Simulation summary

- orthorhombic YNiGa3 [#62]: r2SCAN Re εr at 633 nm wavelength 2.5, optical dielectric constant (imaginary part, 633 nm) 21
- triclinic Bi2Sb4Se4Te5 [#1], neutral Se_Sb defect (site 2 of 4), 30-atom cell: N12 (remark: doubtful) cell spin magnetic moment 0.001 μB, largest local magnetic moment (spin contribution) 0.000 μB
- orthorhombic YAgSe2 [#19], Ho_Y defect, in the growth that favours it most: r2SCAN with HSE06 band edges defect formation energy with EF halfway between the VBM and CBM 0.10 eV
- orthorhombic Zr2CSi [#31]: PBEsol average volume per atom 15.1 Å³/atom
- orthorhombic DyAgZrS4 [#74]: r2SCAN electron effective mass along b 0.35 m0, a-axis electron effective mass 0.37 m0, electron effective mass along c 0.77 m0
- trigonal AgAlS2 [#156]: PBEsol+D3(BJ) average volume per atom 17.5 Å³/atom; vs experimental value: volume = 18.14 Å³/atom (diffraction)
- L12 NbRu3, As_Nb defect, 1 in 8: HSE06 electronic density of states near the Fermi level (within about 0.4 eV) 0.810 states/eV per atom
- ZnSiN2 [R-3m]: PBEsol lowest ω_opt(Γ) (< 0 if imaginary) 94.48 cm⁻¹, mean electronic dielectric constant ε∞ 6.738, lattice thermal conductivity at room temperature, averaged over x, y and z 12.62 W m-1 K-1, κ_lat ⊥ c at room temperature 16.11 W m-1 K-1, average lattice thermal conductivity of the isotopically pure crystal at room temperature 12.90 W m-1 K-1, directionally averaged long-wavelength refractive index 2.596; vs experimental value: ZnSiN2 (Pna21): refractive index = 2.18 (film, at 676.4 nm, in the basal plane, TM guided mode, assumed to be n_y)
- orthorhombic PuRuB4 [#65]: r2SCAN C44 216 GPa, C55 189 GPa, C66 204 GPa
- AlN(0001)/RhGa interface: r2SCAN with HSE06 band edges (remark: this method failed its lab check) Schottky barrier height for electrons 1.95 eV, Schottky barrier height for holes 3.66 eV
- PaRuGa2 [P21/m]: r2SCAN density of states at the Fermi energy including spin-orbit interaction 0.69 per eV per atom
- rhombohedral CdInSbTe [#160], C_Sb defect, in the growth that favours it most: r2SCAN+rVV10 with HSE06 band edges defect formation energy with EF halfway between the VBM and CBM 2.97 eV
- tetragonal HfSnO4 [#88]: r2SCAN electron DOS effective mass 0.42 m0, electron effective density of states (Nc) at room temperature 6.8e+18 per cm³, energy separation to the next conduction band 1.52 eV, effective mass (holes) 3.6 m0, hole DOS mass mdh 7.5 m0, VB effective density of states at room temperature 5.2e+20 per cm³
- cubic ScZrRuCu [#216]: r2SCAN optical reflectivity R at 450 nm 44 %, optical reflectivity R at 550 nm 47 %, optical reflectivity R at 633 nm 53 %, optical reflectivity R at 650 nm 53 %
- rhombohedral BaSrRhSi [#160]: PBEsol electronic density of states near the Fermi level (within about 0.2 eV) 1.004 states/eV per atom
- orthorhombic ZnPtO3 [#65]: WC (remark: doubtful: it includes the strain energy of another functional's geometry) formation enthalpy -0.94 eV atom⁻¹
- rhombohedral Ti5P2Te4 [#166]: r2SCAN+rVV10 small-sphere absorption in water over the 400–700 nm range 16 μm²/μm³, small-sphere absorption in water over the 700–1350 nm range 5.6 μm²/μm³
- orthorhombic Hg2BeTe3 [#36]: HSE06+D3 theoretical band gap 1.38 eV
- monoclinic FePd6Au3 [#11]: r2SCAN D(EF) 0.54 per eV per atom
- tetragonal Ta3Nb4In [#123]: r2SCAN interband ε2 at 3 eV 16, interband ε2 at 5 eV 15
- amorphous In87Zn13 oxide: r2SCAN+rVV10 (remark: a learned potential made the glass; this method failed its lab check; its conductivities tend to be low) Allen–Feldman (AF) thermal conductivity at room temperature 0.807 W m-1 K-1, heat diffusivity at room temperature 0.321 mm²/s
- orthorhombic Ti2Pd3 [#63]: r2SCAN linear thermal expansion coefficient αa at room temperature 28.0 ppm/°C, b-axis CTE at room temperature -11.5 ppm/°C, coefficient of thermal expansion (CTE) in the c direction at room temperature 18.6 ppm/°C
- triclinic C20H13N3S [#2]: r2SCAN+rVV10 theoretical band gap 2.55 eV
- monoclinic CrCl3: r2SCAN+rVV10 net spin moment 0.75 μB/atom; vs experimental value: CrCl3 (R-3): saturation moment per atom = 0.72 μB (in a saturating field, magnetometry)